According to r²SCAN+rVV10, the CsTlF2(001) surface in No. 11 has a surface energy per unit area of 0.20 J m-2.
According to DFT-r2SCAN, La2CuGaSi in Cmcm has a smallest unscreened plasma frequency for any polarisation direction of 1.56 eV, a maximum directional plasma frequency ω_p,max of 2.15 eV, an rms Fermi velocity of 2.53 10⁵ m/s, a ρλ of 37.3 10⁻¹⁶ Ω m², a best-axis ρλ product of 29.9 10⁻¹⁶ Ω m² and a resistivity–mean free path product along the least favorable axis of 65.8 10⁻¹⁶ Ω m².
At the r²SCAN+rVV10 level, NaOH·2H2O in I4mm shows a magnetic moment of 0.00 μ_B/atom.
At the r²SCAN+U+rVV10 level, WICl2 in No. 63 shows a maximum local magnetic moment of 1.98 Bohr magnetons and a spontaneous magnetization of 0.28 T.
At the DFT-r2SCAN level, Be2B2O5 in I-42m shows a shear modulus G of 29 GPa and a Young's modulus E of 81 GPa.
According to r²SCAN+rVV10, NaAcTc2O6 in No. 155 has a calculated density of 7.39 g/cm³, a formation energy ΔE_cp relative to the most competing phases of -24 meV/atom and a cohesive energy of the solid of 5.88 eV/atom.
At the r²SCAN+rVV10 level, Y3HgInCl12 in No. 8 shows a cell volume per atom of 30.7 A^3/atom.
At the WC level, Rb2PtC2 in No. 164 (on the lattice of Cs2PtC2) shows a min. optical phonon freq. at Γ (imag. as negative) of 30.17 cm⁻¹.
According to r²SCAN+U, La2CuCoO6 in R-3 has a cell volume per atom of 11.7 A^3/atom.
According to DFT-PBE, Sr2ZnWO6 in P21/c has a computed bandgap energy of 3.15 eV.
At the DFT-r2SCAN level, ThAl4 in No. 74 shows an E_f of -0.31 eV/atom.
According to Boltzmann equation in r²SCAN, half-Heusler lithium zinc antimonide (temperature: 300) has an average lattice thermal conductivity at room temperature (r2SCAN) of 4.56 W/m-K.
At the DFT-r2SCAN level, MnGa in No. 51 shows a magnetic moment of 0.00 μ_B/atom.
According to mBJ, wurtzite aluminum nitride (+1% uniaxial strain along [11-20]) has a reciprocal of the direction-averaged inverse hole effective mass of 0.746 m0.
At the DFT-PBEsol level, α-scandium shows a θ_D from elastic constants of 380.0 K. Experiment gives Sc (P63/mmc) a Debye temperature of 359 K (low temperature).
At the SevenNet-l3i5 (machine-learned potential) level, W3Mo2 in No. 166 shows a cell volume per atom of 16.1 A^3/atom.
According to a learned potential, which relaxed it where DFT didn't, AgSn4Sb5 in No. 166 has a MLIP-optimized volume of 26.77 A^3/atom, a formation energy from geometry optimization with a machine learning interatomic potential alone of 0.015 eV/atom and a distance to the convex hull for the structure optimised solely with a machine-learnt potential of 44 meV/atom.
At the DFT-PBEsol level, CaCl2 in Fm-3m shows a computed bandgap energy of 4.70 eV. Experimentally, CaCl2 (Pnnm) has a band gap of 10.5 eV (single crystal, XPS and quantum yield).
According to r²SCAN+D4, BrCl in Cmcm has a calculated density of 3.27 g/cm³ and a formation energy ΔE_cp relative to the most competing phases of -10 meV/atom.
According to DFT-PBEsol, HfSi5N8 in Pm (+2.4% biaxial strain in the (001) plane) has a reciprocal of the direction-averaged inverse hole effective mass of 1.103 m0, a total energy per atom referenced to zero strain of 13.95 meV/atom and an avg. in-plane stress (+ = tension) of 8.116 GPa.
At the DFT-r2SCAN level, beta-titanium trichloride shows a width of the transparency window above the lowest plasmon of 1.80 eV, a spectral width of the hyperbolic region of 1.43 eV, a C* value in CIELAB colour space of 6, a CIE L* of 38, a CIELAB a* of 0.00 and a yellowness (b*) of -6.
At the r²SCAN+U level, Rb3Mn2Cl7 in No. 139 shows a computed smallest direct band-gap energy E_g,dir of 4.82 eV.
At the DFT-PBE level, Cs2NiP2 in No. 63 shows a calculated density of 4.14 g/cm³, a formation energy ΔE_cp relative to the most competing phases of -41 meV/atom and a cohesive energy of the solid of 3.11 eV/atom.
At the r²SCAN+rVV10 level, Pb2PdBr6 in No. 14 shows a calculated density of 6.12 g/cm³, a formation energy ΔE_cp relative to the most competing phases of 33 meV/atom and a cohesive energy of the solid of 2.98 eV/atom.
At the DFT-PBEsol level, β-MgPd3 shows a logarithmically averaged phonon energy ħω_log of 13.1 meV and a λ⟨ω²⟩ of 67 meV².
At the DFT-PBE level, YNiGe in No. 62 shows an E_f of -0.81 eV/atom.
According to DFT-PBEsol, a 2D form of SnMoS4 has a workfunction of 5.99 eV.
At the DFT-PBEsol level, zinc-blende indium arsenide shows a cell volume per atom of 28.2 A^3/atom. When InAs (F-43m) is measured, the volume is 27.79 Å³/atom (diffraction).
At the r²SCAN, of the electrons alone level, NbO2(OCN) in No. 4 shows an index of refraction (n) of 1.929 and an optical anisotropy Δn of 0.265.
At the r²SCAN+U+rVV10 level, Co2O(SO4) in I41/amd shows a largest altermagnetic band splitting of 0.22 eV, a mean altermagnetic band splitting of 0.048 eV and an E(lowest non-altermagnetic order) − E(lowest altermagnetic order) of 0.6 meV per magnetic atom.
According to r²SCAN+U, U(PO4)Cl in No. 63 has a calculated density of 5.62 g/cm³.
At the DFT-PBE level, LiPdSn2Bi2 in F222 shows a calculated density of 8.98 g/cm³, a formation energy ΔE_cp relative to the most competing phases of 87 meV/atom, a cohesive energy of the solid of 3.02 eV/atom and a D(E_F) of 0.48 per eV per atom.